Calculated properties

Compound, Symmetry, Case, measured, Theory, Remark, Average volume per atom [Å³/atom]
calcium niobium sulfide (CaNbS3), No. 221, -, -, GGA-PBEsol, -, 21.7
indium fluoride (InF3), No. 167, -, volume = 15.19 Å³/atom (diffraction), revPBE+D3, -, 15.3
lanthanum titanium aluminum carbide (LaTi2AlC), No. 123, -, -, PET-OMat-S (machine-learned potential), -, 19.1
intermetallic Mg3Au13, No. 99, -, -, r²SCAN, -, 17.3
intermetallic Co3Al4, No. 139, +0.75% biaxial strain in the (001) plane, -, MEAM (force field), doubtful: it relaxed to a cell whose proportions differ from the given one's by over 8%, 12.7
intermetallic W4Al17, No. 15, -, -, r²SCAN, -, 15.2
GeV2O5, No. 70, -, -, r2SCAN+U, -, 12.0
intermetallic ZrAgZnIn, No. 99, -, -, HSE, -, 19.0
SrGaSiH, No. 156, -2.4% biaxial strain in the (10-10) plane, unstrained SrGaSiH (P3m1): volume = 19.00 Å³/atom (diffraction), PBEsol+D3, -, 17.2
barium gold aluminum silicide (BaAu4Al8Si), No. 139, -, -, r²SCAN, -, 19.3
La2Ni4SnAs3, P-4m2, -, -, r²SCAN, -, 17.8
IrF3, Fd-3m, -, IrF3 (R-3c): volume = 12.13 Å³/atom (diffraction), r²SCAN, -, 17.1